1. Sr3AlN3 in P63/m, no. 176: r2SCAN rms displacement at 298 K (Sr, c) 0.085 Å, rms displacement at 298 K (Sr, perpendicular to c) 0.089 Å, rms displacement at 298 K (Al, c) 0.078 Å, rms displacement at 298 K (Al, perpendicular to c) 0.080 Å, rms displacement at 298 K (N, c) 0.098 Å, rms displacement at 298 K (N, perpendicular to c) 0.090 Å
2. SrTiSi2O7 in Cmcm, no. 63: r2SCAN shear modulus 50 GPa, Young's modulus 130 GPa
3. antifluorite K2PtCl6, chlorine interstitial: r²SCAN+rVV10 with HSE06 band edges (remark: further charges may be stable) zero phonon line (hole capture at charge -1) 1.82 eV, relaxation energy (hole capture at charge -1) 0.91 eV, emission peak if radiative (hole capture at charge -1) 0.90 eV, emission width at 300 K (hole capture at charge -1) 0.51 eV
4. Bi2PdO4 in P4/ncc, no. 130, conduction electrons: HSE06 + SOC highest power factor over relaxation time (300 K) 6.3 ×10¹⁰ W/(m K² s), highest power factor over relaxation time (600 K) 19 ×10¹⁰ W/(m K² s), highest power factor over relaxation time (900 K) 33 ×10¹⁰ W/(m K² s)
5. HoPtF7 in P21/c, no. 14: r2SCAN mean Bader basin volume (Ho) 12.2 Å³, mean Bader basin volume (Pt) 12.1 Å³, mean Bader basin volume (F) 13.7 Å³
6. La2RuIr3Si4 in P-4m2, no. 115: r2SCAN electrons per atom (filled shells, Ir 5d) 8.0, band centre from the Fermi level (filled shells, Ir 5d) -3.66 eV, electrons per atom (filled shells, Si 3p) 2.7, band centre from the Fermi level (filled shells, Si 3p) -4.08 eV
7. Sn6As2TeS3 in C2/m, no. 12: HSE06 calculated band gap with spin-orbit coupling 0.00 eV
8. CdGeAs2 (100) [I-42d]/Sr3As4 (110) [Fdd2] heterointerface: r²SCAN+rVV10 with HSE06 band edges valence offset (film less substrate) 0.227 eV, conduction offset (film less substrate) -0.450 eV
9. Rb3TeF in Pm-3m, no. 221, +3% biaxial strain in the (001) plane: HSE06 calculated smallest direct gap 2.692 eV, energy relative to the unstrained cell 7.403 meV/atom, mean in-plane stress, positive in tension 1.081 GPa
10. B2 RhGa: optB88-vdW volume 14.3 Å³ per atom [experimental value: volume = 13.55 Å³/atom (diffraction)]
11. HfTe5 (021) [Cmcm]/Cu (100) [Fm-3m] interface, lattice match 2: r²SCAN+rVV10 work of separation 1.26 J/m², shortest distance across 2.51 Å, contact potential 0.0299 eV
12. ordered Nb3Te0.5Se0.5 in Pm-3, no. 200: HSE06 calculated band gap 0.00 eV